Simulation summary

We ran PBEsol on hafnium titanate [I4_1/amd, No. 141] and found that its heat of formation is -3.3 eV/atom. In the lab, HfTiO4 (orthorhombic alpha-PbO2 type, disordered, Pbcn) shows a formation enthalpy of -2034 kJ/mol (powder, 298 K, oxide-melt solution calorimetry with tabulated oxide enthalpies).